Computed values

Ca4SbTe2I (I4/mmm) by r2SCAN+rVV10 → average volume per atom 32.5 Å³ per atom
NaSc2Ti4Nb4N11 (P-3m1, trigonal) by r²SCAN → average volume per atom 10.5 Å³ per atom
CsBrI2 (R-3m, rhombohedral) by PET-MAD-S 1.6 (machine-learned potential) → average volume per atom 46.3 Å³ per atom
Ti2Pd3NiGe3 (Amm2, orthorhombic), +3% biaxial strain in the (001) plane by r²SCAN → average volume per atom 15.6 Å³ per atom
Au14SbAs (Amm2) by r²SCAN → average volume per atom 18.1 Å³ per atom
YWN3 (C2/m, monoclinic) by GGA-PBEsol → average volume per atom 14.1 Å³ per atom
CsPtIO6 (P312, trigonal) by r²SCAN → average volume per atom 17.8 Å³ per atom
Na2MgGeS4 (I-4, tetragonal) by r²SCAN → average volume per atom 23.8 Å³ per atom
GdErH2Br4 (P-6m2, hexagonal) by r2SCAN+rVV10 → average volume per atom 22.0 Å³ per atom
Na3NiPd3O8 (C2/m, monoclinic) by r2SCAN+U → average volume per atom 11.5 Å³ per atom
Zn16PdSn7O32 (C2/m, monoclinic) by r2SCANh → average volume per atom 11.4 Å³ per atom
Cu3Pd2Au4Te12 (P-31m, trigonal) by vdW-DF-cx → average volume per atom 23.3 Å³ per atom
MgAu12Al6 (R-3, rhombohedral) by r²SCAN → average volume per atom 17.5 Å³ per atom
RbHgPaCl6 (P-31c) by r2SCAN+rVV10 → average volume per atom 36.2 Å³ per atom
CaAg2Se4 (I41/a, tetragonal) by GGA-PBEsol → average volume per atom 23.9 Å³ per atom
Ce2Sn5 (Cmmm) by r²SCAN → average volume per atom 27.3 Å³ per atom
TlAgSnBr6 (P-31c, trigonal) by r2SCAN+rVV10 → average volume per atom 33.3 Å³ per atom
TiTaSb (I4/mmm, tetragonal) by r²SCAN → average volume per atom 19.4 Å³ per atom
YZn2 (Imma, orthorhombic) by SevenNet-0 (machine-learned potential) → average volume per atom 20.2 Å³ per atom
Rb2CrCl4 (Cmce, orthorhombic) by r2SCAN+U+rVV10 → average volume per atom 28.6 Å³ per atom; vs experiment: Rb2CrCl4 (I4/mmm): volume = 29.78 Å³/atom (diffraction)
La3SbN2 (Pmmn, orthorhombic) by r2SCAN+rVV10 → average volume per atom 24.2 Å³ per atom
C16H15 (P-1, triclinic), at 1.5 GPa by r2SCAN+D4 → average volume per atom 7.9 Å³ per atom
CrFeCoSi (F-43m) by SevenNet-0 (machine-learned potential) → average volume per atom 11.3 Å³ per atom
Cu2TcI6 (P21/c, monoclinic) by r²SCAN → average volume per atom 35.9 Å³ per atom